Computed values

Measurements on MgPd (Pm-3m) find a volume of 15.78 Å³/atom (diffraction). When MgPd (No. 123) is calculated with DFT (r2SCAN), the volume is 15.7 Å³/atom.

When GaSbS (Cmc21) is calculated with hybrid DFT (HSE06), the theoretical band gap is 0.00 eV.

When Ra2HgO2I2 (C2/m) is calculated with r²SCAN+rVV10, the distance to the next valence band is 0.00 eV.

When Ho6Cu16Al7 (Fm-3m) is calculated with DFT (r2SCAN), the energy of formation is -0.41 eV/atom.

When rhombohedral perovskite LaCuO3 (+1% (0001) biaxial strain) is calculated with TASK, the theoretical band gap is 0.00 eV.

When Ag2In2Te3Se (No. 5) is calculated with phonons at Γ and the response to a field (r²SCAN+rVV10), the static permittivity, as AMSET was given it is 12.1 and the polar phonon's effective energy is 20 meV.

When C16H10S2 (No. 2) is calculated with r²SCAN+rVV10, the elastic constant (C24) is -1.0 GPa, the elastic constant (C25) is -1.2 GPa, the elastic constant (C26) is 0.2 GPa, the elastic constant (C34) is 2.4 GPa, the elastic constant (C35) is -0.1 GPa and the elastic constant (C36) is -1.5 GPa.

We ran hybrid DFT (HSE06) on cubic perovskite BaSnO3 and found that its elastic constant C33 is 293 GPa, its elastic constant C44 is 104 GPa and its elastic constant C66 is 104 GPa.